DFT results

revPBE+D3 run on CuCrO2 [R-3m] finished: local spin moment on Cr = 2.30 Bohr magnetons [measured: ordered moment 2.8 μB (single crystal, for Cr, 5 K, neutron diffraction)]
PBE+D3 run on CrSb2 [Pnnm] (remark: D3 may have made this false) finished: local spin moment on Cr = 2.46 Bohr magnetons [measured: ordered moment 1.9 μB (orthorhombic marcasite, for Cr, neutron diffraction)]
r2SCAN+D4 run on Cr2AlC MAX phase finished: local spin moment on Cr = 1.29 Bohr magnetons, local spin moment on C = 0.09 Bohr magnetons